Computed values

compound  symmetry  functional  remark  result  observed
MnTi3O8  P2, No. 3  r2SCAN+U  -  maximum on-site magnetic moment 2.59 Bohr magnetons; saturation magnetic polarisation Js 0.00 T; energy of the lowest non-ferromagnetic order relative to the ferromagnetic state -5 meV per magnetic atom  -
LiNd2OsO6  P21/c  r2SCAN  4f moments left out  maximum on-site magnetic moment 1.34 Bohr magnetons; saturation magnetic polarisation Js 0.00 T; energy of the lowest non-ferromagnetic order relative to the ferromagnetic state -20 meV per magnetic atom  -
Ca8Ti5Re3O24  P-1, No. 2  r2SCAN+U  -  maximum on-site magnetic moment 1.28 Bohr magnetons; saturation magnetic polarisation Js 0.00 T; energy of the lowest non-ferromagnetic order relative to the ferromagnetic state -65 meV per magnetic atom  -
CoCu47Sn16  Cm  r2SCAN  -  maximum on-site magnetic moment 1.59 Bohr magnetons; saturation magnetic polarisation Js 0.00 T; spin polarization ratio at the Fermi energy (absolute value) 0.00 %; energy of the lowest non-ferromagnetic order relative to the ferromagnetic state -11 meV per magnetic atom  -
La7Cu16FeO32  C2, No. 5  r2SCANh  the magnetic order is undecided  maximum on-site magnetic moment 4.01 Bohr magnetons; saturation magnetic polarisation Js 0.05 T; energy of the lowest non-ferromagnetic order relative to the ferromagnetic state -24 meV per magnetic atom  -
Fe4CoNi  C2/m, No. 12  r2SCAN  -  maximum on-site magnetic moment 2.86 Bohr magnetons; saturation magnetic polarisation Js 2.33 T; spin polarization ratio at the Fermi energy (absolute value) 71 %; energy of the lowest non-ferromagnetic order relative to the ferromagnetic state 163 meV per magnetic atom  -
juangodoyite Na2Cu(CO3)2  P21/c, No. 14  r2SCAN+rVV10  the magnetic order is undecided  maximum on-site magnetic moment 0.66 Bohr magnetons; saturation magnetic polarisation Js 0.09 T; energy of the lowest non-ferromagnetic order relative to the ferromagnetic state 0.0 meV per magnetic atom  -
Nb6Mn6ZnGaSi4  C2/m  r2SCAN  -  maximum on-site magnetic moment 2.85 Bohr magnetons; saturation magnetic polarisation Js 0.00 T; spin polarization ratio at the Fermi energy (absolute value) 0.00 %; energy of the lowest non-ferromagnetic order relative to the ferromagnetic state -114 meV per magnetic atom  -
U4Zr5C9  P-3m1, No. 164  r2SCAN  -  maximum on-site magnetic moment 0.89 Bohr magnetons; saturation magnetic polarisation Js 0.00 T; spin polarization ratio at the Fermi energy (absolute value) 0.00 %; energy of the lowest non-ferromagnetic order relative to the ferromagnetic state -18 meV per magnetic atom  -
Mn2Fe8O5(PO4)5  C2/c, No. 15  r2SCAN+U  -  maximum on-site magnetic moment 4.16 Bohr magnetons; saturation magnetic polarisation Js 0.00 T; energy of the lowest non-ferromagnetic order relative to the ferromagnetic state -57 meV per magnetic atom  -
Cu2Ge3O8  C2/m, No. 12  r2SCAN+U  -  maximum on-site magnetic moment 0.73 Bohr magnetons; saturation magnetic polarisation Js 0.00 T; energy of the lowest non-ferromagnetic order relative to the ferromagnetic state -3 meV per magnetic atom  -
Gd2W4O15  P21/c, No. 14  r2SCAN  the magnetic order is undecided  maximum on-site magnetic moment 6.87 Bohr magnetons; saturation magnetic polarisation Js 0.00 T; energy of the lowest non-ferromagnetic order relative to the ferromagnetic state 0.0 meV per magnetic atom  -
ErCrCoSi2  P4/mmm, No. 123  r2SCAN  4f moments left out  maximum on-site magnetic moment 2.75 Bohr magnetons; saturation magnetic polarisation Js 0.00 T; spin polarization ratio at the Fermi energy (absolute value) 0.00 %; energy of the lowest non-ferromagnetic order relative to the ferromagnetic state -348 meV per magnetic atom  -
TcCCl7  Amm2, No. 38  r2SCAN+rVV10  -  maximum on-site magnetic moment 2.07 Bohr magnetons; saturation magnetic polarisation Js 0.00 T; spin polarization ratio at the Fermi energy (absolute value) 0.00 %; energy of the lowest non-ferromagnetic order relative to the ferromagnetic state -15 meV per magnetic atom  -
Ag2TaNbTe5  Cmc21, No. 36  r2SCAN+rVV10  the magnetic order is undecided  maximum on-site magnetic moment 0.16 Bohr magnetons; saturation magnetic polarisation Js 0.01 T; spin polarization ratio at the Fermi energy (absolute value) 4 %; energy of the lowest non-ferromagnetic order relative to the ferromagnetic state 1 meV per magnetic atom  -
MnAsO4  P21/c, No. 14  r2SCAN  -  maximum on-site magnetic moment 3.24 Bohr magnetons; saturation magnetic polarisation Js 0.00 T; energy of the lowest non-ferromagnetic order relative to the ferromagnetic state -1 meV per magnetic atom  -
V5Ru2Pt3  P2/m  r2SCAN  -  maximum on-site magnetic moment 1.47 Bohr magnetons; saturation magnetic polarisation Js 0.00 T; spin polarization ratio at the Fermi energy (absolute value) 10 %; energy of the lowest non-ferromagnetic order relative to the ferromagnetic state -87 meV per magnetic atom  -
Cu2Mo2O5  Pmm2  r2SCAN  -  maximum on-site magnetic moment 0.19 Bohr magnetons; saturation magnetic polarisation Js 0.00 T; spin polarization ratio at the Fermi energy (absolute value) 0.00 %  -
CaFeC  P42/nnm, No. 134  r2SCAN  -  maximum on-site magnetic moment 2.53 Bohr magnetons; saturation magnetic polarisation Js 0.00 T; spin polarization ratio at the Fermi energy (absolute value) 0.00 %; energy of the lowest non-ferromagnetic order relative to the ferromagnetic state -247 meV per magnetic atom  -
MnCoAs  P-62m  r2SCAN  -  maximum on-site magnetic moment 3.67 Bohr magnetons; saturation magnetic polarisation Js 1.27 T; spin polarization ratio at the Fermi energy (absolute value) 5 %; energy of the lowest non-ferromagnetic order relative to the ferromagnetic state 9 meV per magnetic atom  -
Ti5Fe4In2  Cmmm, No. 65  r2SCAN  the magnetic order is undecided  maximum on-site magnetic moment 1.87 Bohr magnetons; saturation magnetic polarisation Js 0.08 T; spin polarization ratio at the Fermi energy (absolute value) 24 %  -
Mn7InN2  P4/mmm, No. 123  r2SCAN  -  maximum on-site magnetic moment 4.05 Bohr magnetons; saturation magnetic polarisation Js 0.23 T; spin polarization ratio at the Fermi energy (absolute value) 23 %; energy of the lowest non-ferromagnetic order relative to the ferromagnetic state -86 meV per magnetic atom  -
NiWO4  I41md  r2SCAN+U  the magnetic order is undecided  maximum on-site magnetic moment 1.69 Bohr magnetons; saturation magnetic polarisation Js 0.36 T; energy of the lowest non-ferromagnetic order relative to the ferromagnetic state 0.0 meV per magnetic atom  NiWO4 (P2/c): ordered moment = 2.25 μB (for Ni, by neutron diffraction, on a single crystal)
Ti2B3O8  C2, No. 5  r2SCAN+U  -  maximum on-site magnetic moment 0.63 Bohr magnetons; saturation magnetic polarisation Js 0.00 T  -